{"formula": "hexagonal NiSb(101̄1)/cubic ErNiSb(110) junction", "xc": "r²SCAN+rVV10", "remark": "this method failed a lab check: work of separation", "work of separation [J/m^2]": 2.07}
{"formula": "Ni2PdTiO6", "sg": "R3", "case": "at 300 K", "xc": "r²SCAN+U", "force from third-order IFCs as % of that from second-order IFCs at classical thermal displacements": 15, "Γ_4ph as a percentage of Γ_total for heat-carrying phonons": 4, "percentage of lattice thermal conductivity from wave-like tunnelling": 2}
{"formula": "Mn2Rh3Pt3", "sg": "Pmmm", "xc": "r2SCAN", "Vzz(Mn) [×10²¹ V/m²]": -0.70, "electric field gradient asymmetry η at the manganese nucleus": 0.01, "magnitude of the Mn quadrupole coupling constant [MHz]": 5.55, "Mn NQR frequency ν_NQR (highest line) [MHz]": 1.66}
{"formula": "monoclinic Fe₅Co₄Ge", "sg": "C2/m, No. 12", "xc": "r2SCAN", "Fermi-level DOS projected onto Fe 3d orbitals (per eV per Fe atom)": 0.22, "Fermi-level DOS projected onto Co 3d orbitals (per eV per Co atom)": 0.23, "Fermi-level DOS projected onto Ge 4s orbitals (per eV per Ge atom)": 0.038, "Fermi-level DOS projected onto Ge 4p orbitals (per eV per Ge atom)": 0.25}
{"formula": "tungstenite (tungsten(IV) sulfide)", "sg": "P6₃/mmc, No. 194", "xc": "r²SCAN+rVV10 and r²SCAN", "frequency ω of the strongest infrared-active mode [cm^-1]": 356, "integrated IR intensity (strongest peak) [km/mol]": 7.07, "infrared intensity sum [km/mol]": 9.26, "highest infrared-active longitudinal optical mode frequency [cm^-1]": 438}
{"formula": "orthorhombic Pb₄Se₃Te", "sg": "Imm2, No. 44", "xc": "PBEsol", "min. optical phonon freq. at Γ (imag. as negative) [cm^-1]": 16.69}
{"formula": "triclinic MgVO₃", "sg": "P1̄, No. 2", "xc": "r²SCAN+U", "E_above_hull [meV per atom]": 22, "crystal density [g/cc]": 4.09}
{"formula": "(0 1 0) triclinic Cu₂InAlSeS₃ surface", "sg": "P1, No. 1", "case": "top layer Cu, then S, from the bulk band edges", "xc": "HSE06", "surface IP [eV]": 6.04}
{"formula": "Al", "sg": "P6/mmm", "xc": "r²SCAN-L", "mean atomic volume [Å3/atom]": 16.2, "observed": "Al (Fm-3m): volume = 16.60 Å³/atom (diffraction)"}
{"formula": "LaY4Al2", "sg": "R-3m", "xc": "r2SCAN", "ε″ (interband, 3 eV)": 13, "ε″ (interband, 5 eV)": 4.8}
{"formula": "cubic V₆AsP", "sg": "Pm3̄, No. 200", "xc": "r2SCAN", "crystal density [g/cc]": 6.78, "formation energy ΔEcp relative to the most competing phases [meV per atom]": 14, "atomization energy per atom [eV per atom]": 4.90, "total DOS at the Fermi energy [per eV per atom]": 0.39}
{"formula": "MgZnO2", "sg": "P-6m2", "case": "at 8 GPa", "xc": "r2SCAN", "calculated electronic band gap [eV]": 1.90, "observed": "Mg0.5Zn0.5O (alloy): band gap = 4.5 eV (film, metastable solid solution)"}
{"formula": "PbFCl-type lanthanum sulfofluoride", "xc": "r2SCAN", "hydrostatic pressure coefficient of the energy gap [meV/GPa]": -20.8, "calculated band gap volume deformation potential [eV]": 2.05, "calculated volume deformation potential of the minimum direct band gap [eV]": 2.05, "incompressibility K [GPa]": 98.6}
{"formula": "trigonal Li₂NiP₂S₆", "sg": "P312, No. 149", "xc": "r²SCAN shifted to the HSE06 gap", "no(589 nm)": 2.57, "nc(589 nm)": 2.22}
{"formula": "monoclinic RbNaFe₂Br₈", "sg": "C2/m, No. 12", "xc": "r²SCAN+U+rVV10 shifted to the HSE06 gap", "n (λ = 589 nm, E at 8° to a)": 1.90, "RI at 589 nm (vibration direction 3° from b)": 1.91, "principal refractive index at 589 nm (axis nearly normal to the ab plane)": 1.95}
{"formula": "orthorhombic YPtAl₄", "sg": "Cmcm, No. 63", "xc": "r2SCAN", "E_f [eV per atom]": -0.79}